With the Hubbard-I limit (on PBEsol, with multiplets scaled to measurement), we obtain for SmMgCu (P-62m, No. 189) an E(empty 4f) − E_F of 0.73 eV and a rare-earth valence (Hubbard-I) of 3.
Calculations on SmPd2P2 (I4/mmm, No. 139) with the Hubbard-I limit (on PBEsol, with multiplets scaled to measurement) yield an E(empty 4f) − E_F of 0.95 eV and a rare-earth valence (Hubbard-I) of 3.